Simulation summary

According to SevenNet-0 (machine-learned potential), tetragonal Ag1 Al1 Cu1 Nb1 (space group P4mm) (remark: doubtful: it relaxed to a cell whose proportions differ from the given one's by over 8%; without LO-TO splitting) has a highest Γ-point phonon frequency of 377 1/cm. At the PBEsol level, cubic Mo2 Ru1 W1 (space group Fm3̄m) (remark: without LO-TO splitting) shows a highest Γ-point phonon frequency of 180 1/cm. At the r2SCAN+rVV10 level, rhombohedral scandium(III) iodate (Sc(IO₃)₃) (space group R3̄) (remark: without LO-TO splitting) shows a highest Γ-point phonon frequency of 860 1/cm. According to PBEsol, dolomite CaMgC₂O₆ (-2% biaxial strain in the (0001) plane) (remark: without LO-TO splitting) has a highest Γ-point phonon frequency of 1456 1/cm. In experiments on unstrained CaMgC2O6 (R-3), the highest zone-centre phonon is 1441 cm⁻¹ (295 K, Raman). According to r2SCAN, tetragonal sodium manganate(VII) (NaMnO₄) (space group I4₁/a) (remark: without LO-TO splitting) has a highest Γ-point phonon frequency of 1004 1/cm. According to r2SCAN, cubic perovskite RbHgF₃ (remark: without LO-TO splitting) has a highest Γ-point phonon frequency of 387 1/cm. According to r2SCAN+rVV10, orthorhombic Be1 K2 Se2 (space group Ibam) (remark: without LO-TO splitting) has a highest Γ-point phonon frequency of 485 1/cm. At the PBEsol level, wurtzite GeC (space group P63mc) (remark: without LO-TO splitting) shows a highest Γ-point phonon frequency of 763 1/cm. At the PET-OMAD-S (machine-learned potential) level, L12 scandium trialuminide (remark: without LO-TO splitting) shows a highest Γ-point phonon frequency of 326 1/cm. According to r2SCAN+rVV10, monoclinic Bi1 I2 S2 Sb1 (space group P2₁/m) (remark: without LO-TO splitting) has a highest Γ-point phonon frequency of 321 1/cm. According to PBEsol, cubic Li1 Mg1 Pd1 Sn1 (space group F4̄3m) (remark: without LO-TO splitting) has a highest Γ-point phonon frequency of 351 1/cm. At the r2SCAN+rVV10 level, petedunnite (CaZnSi2O6) (space group C2/c) (remark: without LO-TO splitting) shows a highest Γ-point phonon frequency of 1055 1/cm.